DFT results

C14H14Mn2N2O16P2 in P-1 by r²SCAN+rVV10 -> ΔE_hull 143 meV/atom, cohesive energy per atom 5.14 eV/atom, calculated density 2.17 g/cm³
orthorhombic VF4 in Pnnm by r²SCAN+U+rVV10 -> ΔE_hull 26 meV/atom, calculated density 3.18 g/cm³ [experiment: VF4 (P21/m): density = 3.15 g/cm³]
monoclinic Rb2Sb4S7 in P2_1/c by r²SCAN+rVV10 -> ΔE_hull 6 meV/atom, cohesive energy per atom 3.31 eV/atom, calculated density 4.00 g/cm³, formation energy per atom including spin-orbit coupling -0.657 eV/atom
CsSrP in P4/nmm by r²SCAN+rVV10 -> ΔE_hull 0.0 meV/atom, cohesive energy per atom 3.02 eV/atom, calculated density 3.65 g/cm³
monoclinic Cu8Fe2O5(PO4)4 in C2 by r²SCAN+U -> ΔE_hull 24 meV/atom, calculated density 4.33 g/cm³
monoclinic Na2PbPuCl8 in P2/m by r²SCAN+U -> ΔE_hull 42 meV/atom, calculated density 3.68 g/cm³
tetragonal LiLuOSe in P4/nmm by r2SCAN meta-GGA -> ΔE_hull 53 meV/atom, cohesive energy per atom 5.40 eV/atom, calculated density 7.09 g/cm³
orthorhombic Na3B6O10Cl in P2_12_12_1 by r2SCAN meta-GGA -> ΔE_hull 0.0 meV/atom, cohesive energy per atom 6.01 eV/atom, calculated density 2.32 g/cm³
BaPbMgTe3 in P21/m by r²SCAN+rVV10 -> ΔE_hull 52 meV/atom, cohesive energy per atom 3.60 eV/atom, calculated density 5.58 g/cm³, formation energy per atom including spin-orbit coupling -1.126 eV/atom
orthorhombic Li8As2Se in Immm by r2SCAN meta-GGA -> ΔE_hull 38 meV/atom, cohesive energy per atom 2.85 eV/atom, calculated density 2.78 g/cm³
rhombohedral NaLi3FeH6 in R-3m by r2SCAN meta-GGA -> ΔE_hull 0.0 meV/atom, cohesive energy per atom 2.59 eV/atom, calculated density 1.71 g/cm³
orthorhombic LiGaCl3 in Pnma by r2SCAN meta-GGA -> ΔE_hull 0.0 meV/atom, cohesive energy per atom 3.24 eV/atom, calculated density 2.69 g/cm³
pyrochlore Nd2Pt2O7 by r2SCAN meta-GGA (remark: 4f levels left out) -> ΔE_hull 0.0 meV/atom, calculated density 9.26 g/cm³, formation energy per atom including spin-orbit coupling -2.120 eV/atom
triclinic BaZnP2O7 in P-1 by r2SCAN meta-GGA -> ΔE_hull 0.0 meV/atom, cohesive energy per atom 5.37 eV/atom, calculated density 4.34 g/cm³
RbZnRhF6 in Imma by r2SCAN meta-GGA -> ΔE_hull 0.0 meV/atom, cohesive energy per atom 3.83 eV/atom, calculated density 4.40 g/cm³
γ-In2Se3 in P6_1 by r²SCAN+rVV10 -> ΔE_hull 0.0 meV/atom, cohesive energy per atom 3.35 eV/atom, calculated density 5.37 g/cm³ [experiment: In2Se3 (phase not stated): cohesive energy = 3.05 eV per atom (heats of formation), density = 5.67 g/cm³ (300 K)]
rhombohedral Cs3Tl3PbCl8 in R-3m by r²SCAN+rVV10 -> ΔE_hull 57 meV/atom, cohesive energy per atom 3.20 eV/atom, calculated density 4.35 g/cm³, formation energy per atom including spin-orbit coupling -1.608 eV/atom
trigonal ordered PbI0.75Br1.25 in P3m1 by r²SCAN+rVV10 -> ΔE_hull 28 meV/atom, cohesive energy per atom 2.92 eV/atom, calculated density 5.90 g/cm³, formation energy per atom including spin-orbit coupling -0.816 eV/atom
C15H18N2O2 in P1 by r²SCAN+rVV10 -> ΔE_hull 137 meV/atom, cohesive energy per atom 4.86 eV/atom, calculated density 1.34 g/cm³
AgCdRhCl6 in P-31c by r2SCAN meta-GGA -> ΔE_hull 13 meV/atom, cohesive energy per atom 2.89 eV/atom, calculated density 4.28 g/cm³
trigonal Tl3MnV2F9 in P-3m1 by r²SCAN+U -> ΔE_hull 1 meV/atom, calculated density 6.99 g/cm³, formation energy per atom including spin-orbit coupling -2.559 eV/atom
monoclinic C18H14Cl2CoN2 in P2/c by r²SCAN+rVV10 -> ΔE_hull 187 meV/atom, cohesive energy per atom 5.19 eV/atom, calculated density 1.71 g/cm³
monoclinic SrLuAgS3 in C2/m by r2SCAN meta-GGA -> ΔE_hull 13 meV/atom, cohesive energy per atom 4.81 eV/atom, calculated density 5.70 g/cm³
monoclinic Li6Hf2O7 in C2/c by r2SCAN meta-GGA -> ΔE_hull 0.0 meV/atom, cohesive energy per atom 5.62 eV/atom, calculated density 5.52 g/cm³, formation energy per atom including spin-orbit coupling -2.818 eV/atom
monoclinic Ba2P2S6 in P2_1/c by r²SCAN+rVV10 -> ΔE_hull 0.0 meV/atom, cohesive energy per atom 4.40 eV/atom, calculated density 3.44 g/cm³
orthorhombic Bi2Te3 in Pnma by r²SCAN+rVV10 -> ΔE_hull 48 meV/atom, cohesive energy per atom 2.74 eV/atom, calculated density 7.58 g/cm³, formation energy per atom including spin-orbit coupling -0.144 eV/atom [experiment: Bi2Te3 (R-3m): cohesive energy = 2.34 eV per atom (heats of formation), formation enthalpy = -79.21 kJ/mol (powder, 298 K, EMF of concentration cells); Bi2Te3 (tetradymite, R-3m): density = 7.73 g/cm³]
monoclinic K2NdPmS4 in P2/m by r²SCAN+rVV10 (remark: 4f levels left out) -> ΔE_hull 0.0 meV/atom, calculated density 3.78 g/cm³
C6H17BClN in P21 by r²SCAN+rVV10 -> ΔE_hull 116 meV/atom, cohesive energy per atom 4.04 eV/atom, calculated density 1.23 g/cm³
triclinic C16H32N8O4PtS4 in P-1 by r²SCAN+rVV10 -> ΔE_hull 168 meV/atom, cohesive energy per atom 4.35 eV/atom, calculated density 1.96 g/cm³, formation energy per atom including spin-orbit coupling -0.249 eV/atom
orthorhombic MnInCrO4 in Imma by r²SCAN+U -> ΔE_hull 36 meV/atom, calculated density 5.66 g/cm³
orthorhombic C10H10Br2CdN2S2 in Fdd2 by r²SCAN+rVV10 -> ΔE_hull 198 meV/atom, cohesive energy per atom 4.61 eV/atom, calculated density 2.29 g/cm³
tetragonal AgZn2GaS4 in I-42m by r2SCAN meta-GGA -> ΔE_hull 10 meV/atom, cohesive energy per atom 3.36 eV/atom, calculated density 4.42 g/cm³